## MnAu5 in P-62m
r²SCAN results
sizes of spin moments (with spin-orbit coupling, Mn): 4.35 μB

## Y3CuGeSe7 in P63, Ge on Y's site, in the growth that favours it most
r2SCAN with HSE06 band edges results
remark: further charges may be stable
formation energy with Fermi level at valence band top (charge +1): 1.90 eV
formation energy with Fermi level at valence band top (charge 0): 1.34 eV
formation energy with Fermi level at valence band top (charge -1): 1.72 eV

## Cs4Mg7Ge6Sb10 in R3c
r2SCAN+rVV10 results
formation energy: -0.34 eV/atom

## Zn3O(SO4)2 in Cmcm
HSE results
calculated least direct gap: 5.62 eV
calculated band gap with spin-orbit coupling: 5.61 eV

## Cu2CdGeTeS3 in Cm, substitutional In impurity at the Cd site (InCd), in the growth that favours it most
r2SCAN with HSE06 band edges results
formation energy with Fermi level at valence band top (charge +1): -0.24 eV
formation energy with Fermi level at valence band top (charge 0): 0.95 eV
formation energy with Fermi level at valence band top (charge -1): 2.48 eV

## CdSbP in P41, temperature: 300
Boltzmann equation in PET-MAD, on a structure that the potential relaxed and DFT didn't results
share of the lattice thermal conductivity that is tunnelling between modes at 300 K by the Boltzmann equation in a learned potential: 3.52 %
share of the heat-carrying phonons' scattering that is by four-phonon collisions at 300 K by the Boltzmann equation in a learned potential: 8.8 %
free path beyond which half of the heat is carried at 300 K by the Boltzmann equation in a learned potential: 69.3 nm
lattice thermal conductivity along a at 300 K by the Boltzmann equation in a learned potential: 1.83 W/(m K)
lattice thermal conductivity along b at 300 K by the Boltzmann equation in a learned potential: 1.83 W/(m K)
lattice thermal conductivity along c at 300 K by the Boltzmann equation in a learned potential: 1.89 W/(m K)

## Pd3Si4 in C2/m, +2% biaxial strain in the (001) plane
GGA-PBEsol results
density of states within about 0.2 eV of the Fermi level: 0.327 states/eV per atom
mean in-plane stress, positive in tension: 3.481 GPa

## RbCdScTe3 (131) in Cmcm
r2SCAN+rVV10 results
surface energy: 0.43 J/m2

## KLuMo2O8 in P-3m1
r2SCAN shifted to the HSE06 gap results
refractive index at 589 nm (across c): 1.85
refractive index at 589 nm (along c): 1.89

## cubic perovskite CsPbCl3, -3% biaxial strain in the (001) plane
SCAN results
hole mass (harmonic mean over directions): 0.171 m_e
energy relative to the unstrained cell: 15.84 meV/atom
mean in-plane stress, positive in tension: -2.322 GPa

## Mn2IrGa in P4/mmm
r²SCAN results
states at Fermi level with spin-orbit coupling: 0.50 per eV per atom

## SrLa4Te5 in C2/m
r2SCAN+rVV10 results
mean Bader basin volume (Sr): 19.9 Å³
mean Bader basin volume (La): 25.0 Å³
mean Bader basin volume (Te): 44.5 Å³

## Mg14ZnGa in P-6m2
r²SCAN results
absorption of a small sphere in water (400 to 700 nm): 4.5 μm²/μm³
absorption of a small sphere in water (700 to 1350 nm): 1.3 μm²/μm³

## ordered Ga0.5Al0.5P in R3m, P-on-Ga antisite defect (PGa)
DD-RSH-CAM results
transition level above valence band (+2/+1): 1.32 eV
transition level below conduction band (+2/+1): 1.06 eV
transition level above valence band (+1/0): 1.41 eV
transition level below conduction band (+1/0): 0.96 eV
transition level above valence band (0/-1): 2.29 eV
transition level below conduction band (0/-1): 0.08 eV

## Sr(SCN)2 in C2/c
r2SCAN shifted to the HSE06 gap results
refractive index at 589 nm (at 33° from c): 1.67
refractive index at 589 nm (at 33° from a): 2.02
refractive index at 589 nm (along b): 2.18

## Na6AsBi (11-20) in P-6m2, 7.9 Å film
r²SCAN results
surface electron affinity: 3.38 eV

## MgMnSi in P4/nmm
rVV10 results
formation energy: -0.20 eV/atom

## CaMgAl2Si2N6 (010) in Pc
r²SCAN results
surface energy: 1.57 J/m2

## La2IrPdAg in P4/nmm
r²SCAN results
nearest neighbours (La–Ir): 2.73 Å
nearest neighbours (Pd–Ag): 2.89 Å

## Rh2HfGa in P4/mmm
r²SCAN results
colour CIELAB (L*): 75
colour CIELAB (a*): 3
colour CIELAB (b*): -2
colour CIELAB (C*): 3

## D03 Fe3Ge
CHGNet 0.3.0 (machine-learned potential) results
volume: 11.8 Å³/atom
expt.: Fe3Ge (P63/mmc): volume = 12.21 Å³/atom (diffraction)

## Au(111) on C(110) (diamond structure)
r2SCAN+rVV10 with HSE06 band edges results
electron barrier: 3.90 eV

## Ca2Pd4AgGa3 in P-4m2
r²SCAN results
colour CIELAB (L*): 85
colour CIELAB (a*): -1
colour CIELAB (b*): 12
colour CIELAB (C*): 12

## InF in P4/nmm, electron carriers
HSE06 with spin–orbit coupling results
Seebeck coefficient at 300 K (doping 1e+18 per cm³): -8 μV/K
Seebeck coefficient at 300 K (doping 1e+19 per cm³): -8 μV/K
Seebeck coefficient at 300 K (doping 1e+20 per cm³): -8 μV/K
Seebeck coefficient at 300 K (doping 1e+21 per cm³): -9 μV/K

## hexagonal close-packed Re
PBE0 results
isotropic shear modulus: 200 GPa
isotropic Young's modulus: 516 GPa
isotropic Poisson's ratio: 0.290
elastic constant C11: 747 GPa
elastic constant C12: 278 GPa
elastic constant C13: 214 GPa
expt.: shear modulus = 180 GPa (polycrystal), Young's modulus = 460 GPa (hcp, 293 K), Poisson's ratio = 0.286 (hcp (A3)), C11 = 612.5 GPa (single crystal, 298 K), C12 = 273 GPa (hexagonal, single crystal, 298 K), C13 = 206 GPa (single crystal, 298 K)

## Zn4GeTe5 in P3m1
r2SCAN+rVV10 results
formation energy: -0.41 eV/atom

## LiCmTi2O6 in Pmc21
r²SCAN results
largest spin moment within a sphere: 6.38 μB
mean spin splitting in the top 1 eV of filled states: 0.013 eV
mean spin splitting in the bottom 1 eV of empty states: 0.012 eV
best other order less best altermagnet: 0.0 meV per magnetic atom

## Ca2ZnAsN in P21/m
r2SCAN with spin–orbit coupling results
r2SCAN gap with the coupling: 1.02 eV

## SmBi2O4Cl in P4/mmm
r2SCAN with spin–orbit coupling results
undoped conductivity over relaxation time (a, 900 K): 0.00043 ×10¹⁸ per Ω m s
undoped conductivity over relaxation time (c, 900 K): 0.00022 ×10¹⁸ per Ω m s

## AgCo2Te4 in Fd-3m
r²SCAN results
net magnetic moment: 0.00 μB/atom

## Na3BP2 in P21/c, substitutional O impurity at the P site (OP), site 4e at 0.0 0.72 0.36
r2SCAN with HSE06 band edges results
unpaired electrons (charge +1): 0.00
unpaired electrons (charge 0): 1
unpaired electrons (charge -1): 0.00

## Sr3VSi2O8 in P-3m1
r2SCAN+U results
electron mass (in the ab plane): 0.44 m_e
electron mass (along c): 0.51 m_e